Computed values

Task: estimate the HSEsol result for MnP-type WP (uniaxial strain ∥ [100]: -1%).
Answer: N(E) within ~0.2 eV of E_F 0.294 states/eV per atom

Q: What does r²SCAN+rVV10 give for CuNb2S4 [P3m1]?
A: The mean Li half-cell voltage on discharge to 0.05 V is 1.27 V, the specific capacity for lithium down to 0.05 V is 568 mAh/g and the volume change on Li uptake down to 0.05 V is 84 %.

Task: estimate the r²SCAN+rVV10 result for Sr2PtCu [R3m].
Answer: cell volume per atom 31.5 Å^3/atom

Task: estimate the r2SCAN result for Sr3Th3NpN8 [R-3m].
Answer: cell volume per atom 18.6 Å^3/atom

Task: estimate the an estimate of Ce³⁺'s light (r²SCAN+U ΔSCF and a learned potential's force constants, scaled to measurement) result for Ba2Ca3Si2N6 [C2/m].
Answer: predicted energy of the 5d–4f luminescence of Ce³⁺ 1.58 eV

Task: estimate the r2SCAN result for FeNi6Pd [P-6m2].
Answer: CIELAB lightness L* 86, a* value -1, CIE 1976 b* coordinate 2 and chroma C* 2

Q: What does r²SCAN+U give for Co4InO8 [Cm]?
A: The mean atoms-in-molecules (AIM) basin volume for Co is 7.3 Å3, the mean atoms-in-molecules (AIM) basin volume for In is 14.0 Å3 and the mean atoms-in-molecules (AIM) basin volume for O is 11.7 Å3.

Task: estimate the r²SCAN+rVV10 result for Tl3LaBr6 [P21/c].
Answer: per-atom electron population of the occupied Br(4p) states 5.4 and Br 4p-band center vs. VBM (occupied states) -1.49 eV

Task: estimate the TASK result for Pd on the Si site in davemaoite (CaSiO3) [Pm-3m] (Pd doping level: 7.14%) (remark: doubtful: the cells may differ in a second way, such as a distortion that only some of them made, so their differences needn't come from the stated change).
Answer: calculated largest gap near E_F 4.515 eV and calculated E_LUMO − E_HOMO 2.359 eV

Task: estimate the r²SCAN+rVV10 result for silicon germanium calcium oxide glass (Si0.55Ge0.34Ca0.11O1.89) (remark: a learned potential made the glass).
Answer: minimum thermal conductivity at 300 K (Cahill-Pohl model) 0.91 W m⁻¹ K⁻¹, κ_min (Cahill-Pohl, high-T limit) 1.0 W m⁻¹ K⁻¹, longitudinal wave velocity 4.89 km/s and shear wave velocity 2.93 km/s

Task: estimate the r²SCAN+U and HSE06 result for Gd3FeO6 [Cmc21] (remark: signs depend on the cell's orientation).
Answer: piezoelectric matrix element e15 (stress-charge form) 0.24 C/m2, piezoelectric matrix element e24 (stress-charge form) 0.15 C/m2, piezoelectric matrix element e31 (stress-charge form) -0.06 C/m2, piezoelectric matrix element e32 (stress-charge form) -0.18 C/m2 and piezoelectric matrix element e33 (stress-charge form) 0.23 C/m2

Task: estimate the PBEsol result for MgPbSnSe3 [P3m1].
Answer: lowest zone-center optical phonon frequency (negative if imaginary) 55.80 cm^-1

Task: estimate the r2SCAN result for Ba3Zn4Si4 [Immm].
Answer: plasma frequency ω_p 2.29 eV, rms Fermi velocity ⟨v_F²⟩^(1/2) 4.37 ×10⁵ m/s, interconnect figure of merit ρλ 45.3 ×10⁻¹⁶ Ω m², min. plasma freq. 1.19 eV, maximum plasma frequency 2.88 eV and resistivity × MFP along the best axis 29.6 ×10⁻¹⁶ Ω m²

Q: What does r²SCAN with HSE06 band edges give for an O interstitial in Ga2GeO5 [Cmcm] (defect formation energy minimized over growth conditions)?
A: The defect formation energy of the +3 charge state for E_F at the valence band edge is -0.18 eV, the defect formation energy of the +2 charge state for E_F at the valence band edge is 0.61 eV, the defect formation energy of the +1 charge state for E_F at the valence band edge is 1.88 eV, the defect formation energy of the 0 charge state for E_F at the valence band edge is 3.69 eV, the defect formation energy of the -1 charge state for E_F at the valence band edge is 6.37 eV and the defect formation energy of the -2 charge state for E_F at the valence band edge is 8.47 eV.

Task: estimate the r2SCAN result for Y5In2Ga2 [Cmce].
Answer: interband ε_2 at 3 eV 8.9 and interband ε_2 at 5 eV 8.2

Task: estimate the HSE06 with spin–orbit coupling result for SrBiO3 [C2/c].
Answer: ratio of electrical conductivity to relaxation time at 900 K without doping 0.0052 ×10¹⁸ per Ω m s

Q: What does PET-OMAD-S (machine-learned potential) give for Ga2AlP2Bi [I-4m2]?
A: The lowest zone-center optical phonon frequency (negative if imaginary) is 55.20 cm^-1.

Task: estimate the r2SCAN result for Y6GaSe5 [C2/m].
Answer: single-crystal elastic constant C46 21.1 GPa

Q: What does HSE06 with spin–orbit coupling give for TaRuP [Pnma]?
A: The σ_c/τ (undoped, 300 K) is 50 ×10¹⁸ per Ω m s, the σ_c/τ (undoped, 600 K) is 51 ×10¹⁸ per Ω m s and the σ_c/τ (undoped, 900 K) is 52 ×10¹⁸ per Ω m s.

Q: What does evGW0@PBEsol give for CuBC4N4 [P-43m]?
A: The calculated smallest direct gap is 5.911 eV.

Task: estimate the r²SCAN+rVV10 result for Na2PmPuTe4 [P2/m].
Answer: effective hole mass parallel to b 0.29 m0, m_h at 4° to [100] 0.72 m0 and hole effective mass at 4° from the c* axis 3.9 m0

Q: What does PET-MAD-S 1.6 (machine-learned potential) give for the (11-20) face of Zr2TiVC4 [R3m] (6.3 Å thin film)?
A: The surface formation energy is 3.21 J m⁻².

Task: estimate the r2SCAN result for ScRhPdGa [I-4m2].
Answer: single-crystal elastic constant C11 210 GPa, single-crystal elastic constant C12 144 GPa, single-crystal elastic constant C13 133 GPa, single-crystal elastic constant C33 208 GPa, single-crystal elastic constant C44 78.6 GPa and single-crystal elastic constant C66 107 GPa

Task: estimate the r2SCAN result for BaSrPdO3 [C2/m].
Answer: magnitude of the Sr quadrupole coupling constant 13.1 MHz and highest nuclear quadrupole resonance frequency of strontium 2.00 MHz

Task: estimate the r2SCAN result for Zr6Zn5Ga [Immm].
Answer: bare conduction-electron plasma energy E_p 2.99 eV, lowest bulk plasmon energy 15.24 eV, solar energy absorption of an opaque layer 45 %, daylight transmittance of a 10 nm film 17 %, energy width ΔE of the hyperbolic window 0.00 eV and interband ε_2 averaged over 800–2500 nm 26

Q: What does r²SCAN+rVV10 with HSE06 band edges give for antisite As on the In sublattice in InAsSe3 [Cmc21] (defect formation energy minimized over growth conditions) (remark: further charges may be stable)?
A: The defect formation energy of the 0 charge state for E_F at the valence band edge is 0.26 eV.

Q: What does r2SCAN give for Sc3GeN [Cmcm]?
A: The critical temperature for superconductivity with Coulomb parameter μ* = 0.10 is 0.13 K and the critical temperature for superconductivity with Coulomb parameter μ* = 0.16 is 0.00 K.

Q: What does r²SCAN+rVV10 give for rhombohedral perovskite RbGeI3?
A: The cell volume per atom is 41.2 Å^3/atom.
When RbGeI3 (Pm-3m) is measured, the volume is 43.07 Å³/atom (diffraction).

Q: What does r²SCAN+U+rVV10 give for TlAgFe2Cl8 [R-3]?
A: The mean atoms-in-molecules (AIM) basin volume for Tl is 32.1 Å3, the mean atoms-in-molecules (AIM) basin volume for Ag is 18.7 Å3, the mean atoms-in-molecules (AIM) basin volume for Fe is 11.2 Å3 and the mean atoms-in-molecules (AIM) basin volume for Cl is 29.1 Å3.

Task: estimate the r²SCAN+rVV10 result for Sr2YNpS6 [P21/c].
Answer: hull distance 80 meV atom⁻¹, atomization energy per atom 5.26 eV/atom, mass per unit volume 4.52 g/cm³ and ΔH_f (incl. SOC) -2.114 eV/atom

Task: estimate the r²SCAN shifted to the HSE06 gap result for Rb4LiCu3F12 [I4/mmm].
Answer: n_o(589 nm) 1.44 and refractive index at 589 nm for light polarized along c 1.82

Q: What does HSE06 give for MgSeO4 [Pmn21] (remark: doubtful: it includes the strain energy of another functional's geometry)?
A: The energy difference ΔE with respect to the Cmcm phase is 41.65 meV atom⁻¹.